Compound  Space group  Functional  Electronic heat capacity coefficient γel (r2SCAN functional) [mJ/(mol K²)]  measured
L21 Ni2TaAl  -  r²SCAN with the coupling to phonons  8.74  Sommerfeld coefficient = 10.008 mJ/(mol K²) (Heusler)
Ca2InN  No. 63  r²SCAN with the coupling to phonons  5.22  Sommerfeld coefficient = 4.24 mJ/(mol K²) (below 1.2 K, from the heat capacity, on a polycrystal)
Ti2AlC MAX phase  -  r²SCAN with the coupling to phonons  3.30  Sommerfeld coefficient = 4.6 mJ/(mol K²) (MAX phase, low-temperature heat capacity)